{"formula": "GeO2", "sg": "Ama2", "case": "holes", "xc": "HSE06 with spin–orbit coupling", "remark": "The holes are so heavy that they may hop rather than move in bands, which the calculation assumes", "maximum S²σ/τ at 900 K [×10¹⁰ W/(m K² s)]": 9.3}
{"formula": "cubic TbHg(110)/hexagonal AlN(11-20) interface", "xc": "r²SCAN+rVV10", "remark": "this method failed a lab check: work of separation", "interfacial work of separation [J m⁻²]": 1.83}
{"formula": "Y4SbP2", "sg": "Cmcm", "xc": "r²SCAN+rVV10", "principal EFG component V_zz at the Sb site [×10²¹ V/m²]": -11.8, "electric field gradient asymmetry η at the antimony nucleus": 0.80, "Sb NQCC (absolute value) [MHz]": 155, "highest Sb NQR frequency [MHz]": 42.5}
{"formula": "GaRh2BaAs", "sg": "I4mm, No. 107", "xc": "r²SCAN", "reflectance dip wavelength [nm]": 490, "R_min at the reflectivity dip [%]": 40}
{"formula": "ErPr3O6", "sg": "R-3, No. 148", "case": "H in an interstitial position", "xc": "the study of a defect in DD-RSH-CAM (with r²SCAN's lattice and size correction)", "remark": "4f levels left out", "donor level below the CBM (DD-RSH-CAM) [eV]": 2.23, "defect acceptor ionization energy E_A − E_V from DD-RSH-CAM [eV]": 4.50, "DD-RSH-CAM energy separation between the deepest defect level and the nearer of the VBM and CBM [eV]": 2.23, "H⁺ interstitial formation energy for E_F at the top of the valence band (DD-RSH-CAM, chemical potential set by H2 gas) [eV]": -3.24}
{"formula": "Ca5TeSe4", "sg": "Immm", "case": "at 1 GPa", "xc": "r²SCAN", "lowest Γ-point phonon frequency excluding acoustic modes (imaginary reported as negative) [cm⁻¹]": 69.67, "average electronic part of the relative permittivity": 5.314, "direction-averaged n(0)": 2.305}
{"formula": "Ni2SrGeP", "sg": "I4mm, No. 107", "xc": "r²SCAN", "Bader volume averaged over Sr sites [Å^3]": 17.4, "Bader volume averaged over Ni sites [Å^3]": 13.5, "Bader volume averaged over Ge sites [Å^3]": 20.2, "Bader volume averaged over P sites [Å^3]": 20.1}
{"formula": "Sn5Au4Ca", "sg": "Immm, No. 71", "xc": "r²SCAN", "Ca 3d partial density of states at the Fermi level per eV per Ca atom": 0.32, "Au 5d partial density of states at the Fermi level per eV per Au atom": 0.080, "Sn 5s partial density of states at the Fermi level per eV per Sn atom": 0.066, "Sn 5p partial density of states at the Fermi level per eV per Sn atom": 0.49}
{"formula": "PdFe2TlBr8", "sg": "Cm, No. 8", "xc": "r²SCAN+U+rVV10", "opposite-spin valence band edge below the VBM [eV]": 0.51, "energy of the other spin channel's band edge above the conduction band minimum [eV]": 0.18}
{"formula": "Ga2Pt9Cr", "sg": "P4/mmm, No. 123", "xc": "r²SCAN", "resistivity × MFP, worst axis [×10⁻¹⁶ Ω m²]": 17.0, "degree of spin polarization of the current [%]": -20}
{"formula": "NiSrC", "sg": "P4/nmm, No. 129", "xc": "r²SCAN+rVV10", "number of interstitial electrons per formula unit": 0.14}
{"formula": "CaGeI4", "sg": "C2/m, No. 12", "xc": "r²SCAN+rVV10", "m_dh* [mₑ]": 3.6, "effective density of states for holes at T = 300 K [cm⁻³]": 1.7e+20, "ΔE(VB1–VB2) [eV]": 0.57}
{"formula": "AlHg2CuTe4", "sg": "Pmn2_1, No. 31", "case": "-1% uniaxial strain along [100]", "xc": "GGA-PBEsol", "median photon energy hν for optical transitions [eV]": 3.166, "strain energy E_s [meV per atom]": 0.506, "longitudinal stress in uniaxial tension (+) or compression (−) [GPa]": -0.512}
{"formula": "Na2Er2B2TeO10", "sg": "P21/c", "case": "at 600 K", "xc": "r²SCAN", "a-axis lattice thermal conductivity [W/(m·K)]": 1.6, "b-direction phonon thermal conductivity k_ph [W/(m·K)]": 2.0, "lattice thermal conductivity along [001] [W/(m·K)]": 2.3}
{"formula": "Be5Cd3S4Se4", "sg": "P3m1, No. 156", "xc": "MACE-MPA-0 (machine-learned potential)", "cell volume per atom [A^3/atom]": 20.0}
{"formula": "Cu3PSe4", "sg": "Pmn21", "case": "(010) surface, ending in Cu2Se2 over PSe", "xc": "r²SCAN", "surface energy [J m⁻²]": 0.23}
{"formula": "Rb2Li3F5", "sg": "Ibam", "xc": "r²SCAN", "rubidium 4p occupation number per atom": 6.0, "centre of gravity of the occupied Rb 4p states with respect to the top of the valence band [eV]": -7.26, "fluorine 2p occupation number per atom": 5.9, "centre of gravity of the occupied F 2p states with respect to the top of the valence band [eV]": -0.76}
{"formula": "Sr3GeO5", "sg": "P-43m", "case": "Bi substituting for Ge, 1 in 4", "xc": "GGA-PBEsol", "cell spin magnetic moment [Bohr magnetons]": 1, "largest local spin magnetic moment μ_spin [Bohr magnetons]": 0.168}
{"formula": "PdFeCa2N", "sg": "P4/mmm, No. 123", "xc": "r²SCAN", "avg. Bader charge (Ca) [e]": 1.38, "avg. Bader charge (Fe) [e]": 0.34, "avg. Bader charge (Pd) [e]": -1.41, "avg. Bader charge (N) [e]": -1.69}
{"formula": "Ga2Sr3Sb4", "sg": "C2/c, No. 15", "xc": "r²SCAN+rVV10", "valence-band hole effective mass at an angle of 20° to the reciprocal axis c* [mₑ]": 0.14, "hole effective mass at 20° from the a axis [mₑ]": 0.44, "hole effective mass along b [mₑ]": 0.45}
{"formula": "Sr2Ti7O16", "sg": "R-3", "xc": "r²SCAN", "ν of the strongest IR band [cm⁻¹]": 302, "integrated IR intensity (strongest peak) [km/mol]": 11476, "total infrared intensity [km/mol]": 42588, "maximum polar LO phonon wavenumber [cm⁻¹]": 762}
{"formula": "stannite SnZnAg2S4", "case": "(001) face", "xc": "r²SCAN+rVV10", "remark": "may be polar", "surface energy [J m⁻²]": 1.29}
{"formula": "Y3CeRb3Se8", "sg": "R-3m, No. 166", "xc": "HSE", "computed energy band gap [eV]": 1.99}
{"formula": "ordered Mg0.5Hg0.5SnP2", "sg": "I-4, No. 82", "case": "(001) face", "xc": "r²SCAN+rVV10", "remark": "may be polar", "surface energy [J m⁻²]": 0.87}
{"formula": "Zn5RuY6", "sg": "Cmmm, No. 65", "xc": "r²SCAN", "single-crystal elastic constant C44 [GPa]": 47.3, "single-crystal elastic constant C55 [GPa]": 45.1, "single-crystal elastic constant C66 [GPa]": 27.0}
{"formula": "PbSO3", "sg": "P21/m", "measured": "volume = 14.77 Å³/atom (diffraction)", "xc": "MACE-MPA-0 (machine-learned potential)", "cell volume per atom [A^3/atom]": 15.8}
{"formula": "YAgCuCd", "sg": "F-43m", "xc": "optPBE-vdW", "lowest Γ-point phonon frequency excluding acoustic modes (imaginary reported as negative) [cm⁻¹]": 87.01}
{"formula": "Ho3CeS6", "sg": "P2_1/m, No. 11", "xc": "r²SCAN", "cell volume per atom [A^3/atom]": 23.5}
{"formula": "Mn2EuP2", "sg": "P-3m1, No. 164", "xc": "r²SCAN", "europium 5d occupation number per atom": 1.8, "europium 4f occupation number per atom": 6.8, "occupied Eu 4f band center relative to the Fermi level [eV]": -0.27, "manganese 3d occupation number per atom": 5.5, "occupied Mn 3d band center relative to the Fermi level [eV]": -3.27, "phosphorus 3p occupation number per atom": 4.2}
{"formula": "ordered Hf0.5Ti0.5N", "sg": "P4/mmm, No. 123", "xc": "r²SCAN", "thermal expansion coefficient along the a axis at 300 K [ppm/°C]": 8.0, "coefficient of linear thermal expansion (CLTE) parallel to b at 300 K [ppm/°C]": 8.0, "coefficient of thermal expansion (CTE) in the c direction at 300 K [ppm/°C]": 5.2}
{"formula": "GaNa5Ge2", "sg": "P2_1/m, No. 11", "xc": "HSE06 with spin–orbit coupling", "smallest principal value of intrinsic σ/τ at 300 K [×10¹⁸ per Ω m s]": 0.00098, "smallest principal value of intrinsic σ/τ at 600 K [×10¹⁸ per Ω m s]": 0.11, "smallest principal value of intrinsic σ/τ at 900 K [×10¹⁸ per Ω m s]": 0.68}
{"formula": "SnZrSc2C", "sg": "P4/mmm, No. 123", "xc": "r²SCAN", "imaginary part of the interband dielectric function at 0.5 eV": 4.6, "imaginary part of the interband dielectric function at 0.75 eV": 3.4, "imaginary part of the interband dielectric function at 1 eV": 12, "imaginary part of the interband dielectric function at 1.25 eV": 18, "imaginary part of the interband dielectric function at 1.5 eV": 18, "imaginary part of the interband dielectric function at 2 eV": 16}